{"compound": "FeB-type YPt", "space_group": "Pnma", "method": "LAK", "formation energy [eV atom⁻¹]": -1.33, "expt.": "formation enthalpy -208 kJ/mol (powder, direct synthesis calorimetry at 1473 K)"}
{"compound": "Hg3AsI3", "space_group": "No. 6", "method": "r²SCAN+rVV10", "convex hull distance ΔE_hull [meV per atom]": 36, "E_coh [eV atom⁻¹]": 1.61, "density ρ [g/cm³]": 7.19, "energy of formation including the spin-orbit interaction [eV atom⁻¹]": -0.228}
{"compound": "Y2Cu2O5", "space_group": "No. 62", "system": "(100) surface plane, top layer CuO2, then CuO2 and Y4O2", "method": "r²SCAN", "mean of the two principal surface stresses (tension positive) [N/m]": 1.2}
{"compound": "Pd3S2", "space_group": "No. 155", "system": "(10-11) surface plane, 13.1 Å thick film", "method": "r²SCAN+SOC", "work function Φ [eV]": 4.91}